First-principles data

Fr₂HgF₆ (francium mercury fluoride) (space group Fm3̄m)
functional: r2SCAN shifted to the HSE06 gap
direct absorption coefficient at 589 nm: 0.00 per μm
ideal solar cell efficiency for a 0.5 μm thick absorber with direct absorption only: 4.4 %

LiScSiO₄ (space group Pnma)
functional: r²SCAN
bulk modulus B0: 113 GPa
observed: bulk modulus = 118 GPa (olivine, single crystal, 300 K, isothermal, K' fixed at 4, high-pressure X-ray diffraction)

alpha-cristobalite GeO2 (space group P41212), neutral H interstitial, 24-atom cell, Ge-rich
functional: r²SCAN
defect formation enthalpy ΔHf: 1.79 eV

β-SnS (space group Cmcm), +1% biaxial strain in the (010) plane
functional: r²SCAN
average volume per atom: 25.0 Å³ per atom
observed: unstrained SnS (Pnma): volume = 24.19 Å³/atom (diffraction)

AgAlO2 (space group P63/mmc), Si on Al's site, in equilibrium with the phases into which the crystal would decompose
functional: r2SCAN with HSE06 band edges
remark: further charges may be stable
ΔEf(q = 0) with the Fermi energy at the VBM: 2.62 eV

LiTbO2 (space group Pnma)
functional: r²SCAN
E(VB) − E(VB−1): 0.00 eV

La3BiO7 (space group Cmcm), (110) surface, ending in half a plane of O over 3 O, from the bulk band edges
functional: r²SCAN
valence band maximum below the vacuum level: 5.82 eV

Bi2STeI2 (space group Pm), sheet, 1 layer
functional: HSE06+D3
energy of cleavage: 0.16 J m⁻²

Ag₂SbTe₅ (space group P1̄)
functional: r2SCAN+rVV10
4d-projected electron count per Ag site in the occupied bands: 9.9
normalized first moment of the occupied Ag 4d projected density of states about EF: -4.47 eV
5s-projected electron count per Sb site in the occupied bands: 1.8
normalized first moment of the occupied Sb 5s projected density of states about EF: -9.32 eV
5p-projected electron count per Sb site in the occupied bands: 3.0
normalized first moment of the occupied Sb 5p projected density of states about EF: -3.80 eV

RuAgCu2 (space group Pmm2)
functional: PET-OMAD-S (machine-learned potential)
remark: without LO-TO splitting
highest phonon wavenumber at q = 0 (without LO–TO splitting): 237 cm-1

Ba₄Tl₃InP₄ (barium thallium indium phosphide) (space group Cm)
functional: PBEsol
lowest zone-centre optic mode frequency (negative when imaginary): 44.86 cm-1

Ge3TeSe2 (space group P3m1), interstitial H
functional: DD-RSH-CAM
transition level ε(-/+) measured from the VBM: 0.43 eV
transition level ε(-/+) measured down from the CBM: 0.12 eV